Calculated properties

Task: estimate the r2SCAN+U result for TlCrO₃ (Pnma, no. 62).
Answer: electron effective mass for density of states calculations 0.37 m₀, closest approach in energy of the next band to the lowest conduction band in the vicinity of the CBM 1.80 eV, m*_e along the lightest axis 0.35 m₀, maximum directional electron effective mass 0.39 m₀, energy separation to the next conduction band at the CBM 1.92 eV and valence-band DOS effective mass 3.14 m₀

Task: estimate the r2SCAN result for RuPSe (P2₁/c, no. 14).
Answer: ρ 7.04 g/cc and energy of cohesion 4.77 eV per atom
In experiments on it, the density is 7.14 g/cm³ (arsenopyrite type, 298 K, X-ray density).

Task: estimate the r2SCAN+D4 result for Cl₂·H₂O (P2/c, no. 13).
Answer: formation energy -0.7 eV per atom

Task: estimate the HSE06@PBE result for LuAgSSe (I4₁md, no. 109).
Answer: computed minimum direct energy gap 2.691 eV

Task: estimate the HSE06 result for CsBi₂ClF₆ (Cmcm, no. 63).
Answer: computed band-gap energy 5.9 eV

Task: estimate the LDA result for In₃AlPAs₃ (R3m, no. 160) (biaxial ε_∥ = +1.5%, (0001) plane).
Answer: unit-cell parameter a 4.225 Å, unit cell dimension c 40.42 Å, ρ 5.000 g/cc, mean nearest-neighbour distance 2.528 Å, minimum first-shell coordination distance d_min of P 2.526 Å and longest P–neighbour distance in the first coordination sphere 2.563 Å

Q: What does PBE give for IrZnB (Fdd2)?
A: The net magnetic moment μ is 0.0 μB/atom.

Task: estimate the r2SCAN result for CaBeSi (P-6m2).
Answer: ρ 2.24 g/cc, energy relative to the most stable decomposition products 51 meV atom⁻¹, energy of cohesion 3.89 eV per atom and density of states at the Fermi energy 0.35 per eV per atom

Task: estimate the r2SCAN result for Sr₃La₂Al₂O₉ (I4/mmm, no. 139).
Answer: atomic volume 13 Å3/atom

Q: What does r2SCAN give for K₃OsTa₂O₉ (P-3m1, no. 164)?
A: The ρ is 7.26 g/cc and the energy of cohesion is 5.91 eV per atom.

Q: What does r2SCAN give for Sr₂BiH (P4/nmm, no. 129)?
A: The formation energy is -1.0 eV per atom.

Q: What does r2SCAN give for Lu₁₂Co₅Pd₂ (Imm2, no. 44)?
A: The maximum local moment m_max is 1.12 Bohr magnetons, the J_s is 0.01 T, the magnitude of the spin polarisation of the Fermi-level density of states is 7 % and the energy change from FM to the most stable non-FM ordering is 12 meV per magnetic atom.

Q: What does r2SCAN give for Co2ZnSi (Fm-3m)?
A: The ρ is 8.11 g/cc, the energy relative to the most stable decomposition products is 24 meV atom⁻¹, the energy of cohesion is 4.14 eV per atom and the density of states at the Fermi energy is 0.30 per eV per atom.

Q: What does HSE06@PBE give for rock salt AgCl(1 1 0) surface (Fm-3m, no. 225) (9.6 Å thick layer)?
A: The computed band-gap energy is 2.4 eV.
In experiments on bulk AgCl (rock-salt, Fm-3m), the band gap is 3.2 eV (300 K, indirect).

Q: What does PBE give for YMn₂B₂ (I4/mmm, no. 139)?
A: The net magnetic moment μ is 0.0 μB/atom.

Q: What does r2SCAN+rVV10 give for CoCrO₃ (R3c, no. 161)?
A: The atomic volume is 9 Å3/atom.

Q: What does r2SCAN give for HfTiO₄ (P2₁/c, no. 14)?
A: The formation energy is -3.5 eV per atom.
Experimentally, HfTiO4 (orthorhombic alpha-PbO2 type, disordered, Pbcn) has a formation enthalpy of -2034 kJ/mol (powder, 298 K, oxide-melt solution calorimetry with tabulated oxide enthalpies).

Q: What does PBEsol give for ScY₂AlN₄ (Cmmm, no. 65)?
A: The computed band-gap energy is 0.3 eV.

Task: estimate the r2SCAN+rVV10 result for CdCl2-type CoCl₂ (R-3m, no. 166) (species: Cl2).
Answer: energy released on Cl₂ uptake 1.15 eV per molecule and Cl₂ mass uptake (step 1) 27.3 %

Q: What does r2SCAN+rVV10 give for BeICl (Pna2₁, no. 33)?
A: The atomic volume is 27 Å3/atom.

Q: What does PBE give for InAlO₃ (C2/m, no. 12)?
A: The computed band-gap energy is 2.6 eV.

Task: estimate the MS2 result for 3C-GaP (pressurized to 2 GPa).
Answer: electron effective mass m* 0.33 m₀
As measured, GaP (zincblende, F-43m) at ambient pressure has an electron mass of 0.35 m_e (X minimum).

Task: estimate the PBE result for rhombohedral La₂NiMnO₆.
Answer: maximum local moment m_max 2.55 Bohr magnetons, J_s 0.49 T and energy change from FM to the most stable non-FM ordering 14 meV per magnetic atom
Experiment gives La2NiMnO6 (P21/c) a saturation moment per atom of 0.42 μB (polycrystal, magnetization at 5 K). Experiment gives La2NiMnO6 (double perovskite) an ordered moment of 3 μB (ceramic, for Mn, neutron diffraction).

Q: What does PBEsol give for calcite-type ScBO₃?
A: The ρ is 3.454 g/cc, the mean nearest-neighbour distance is 1.531 Å, the unit-cell parameter a is 4.765 Å, the unit cell dimension c is 15.22 Å and the avg. NN distance at the Sc site (6 neighbors) is 2.121 Å.
As measured, it has a density of 3.47 g/cm³ (calcite, X-ray) and a = 4.75, c = 15.27 Å (calcite type).